Computed values

[PW91] Ru2AlTi (P4/mmm) (remark: doubtful: it includes the strain energy of another functional's geometry): E_form = -0.74 eV per atom
[r²SCAN] Heusler Pd2MgSb: D_calc = 8.72 g/cm³, cohesion energy = 3.71 eV per atom, density of states at the Fermi level = 0.30 per eV per atom
[r²SCAN] PdFeH2 (P-4m2): highest magnetic moment on any atom = 2.75 μ_B, magnetization = 0.00 T, magnitude of the spin polarization at the Fermi level = 0.0 %, energy change from FM to the most stable non-FM ordering = -64 meV per magnetic atom
[r²SCAN] LiMg2PS (R3m): magnetic moment = 0.00 μB/atom
[PBEsol] Na2HCl (P4/mmm): incompressibility = 25 GPa
[r²SCAN] InGaTeO6 (P312): E_form = -1.61 eV per atom
[PBEsol] Cd2LiP2 (I4/mmm): lowest zone-center optical phonon frequency (negative if imaginary) = -123.8 cm⁻¹
[GLLB-SC] 2H-ZnS: orientationally averaged effective hole mass (harmonic average) = 0.456 m_0 [experiment: hole mass = 0.49 m_e (in the basal plane, top)]
[PBEsol] Be (P6_3/mmc) (remark: without LO-TO splitting): top zone-centre optical mode = 694 cm⁻¹
[r²SCAN] AlNi4Mn3 (P4/mmm) (remark: the magnetic order is undecided): highest magnetic moment on any atom = 3.77 μ_B, magnetization = 0.00 T, magnitude of the spin polarization at the Fermi level = 0.0 %, energy change from FM to the most stable non-FM ordering = -4 meV per magnetic atom
[r2SCAN, for the best-conducting or the mean polarisation] GeNbS4 (P-3m1): photon energy at which the interband ε_2 reaches 1 for the best-conducting or the mean polarization = 0.57 eV
[HSE06] BiLa2LiI6 (Cm): theoretical band gap E_g = 1.15 eV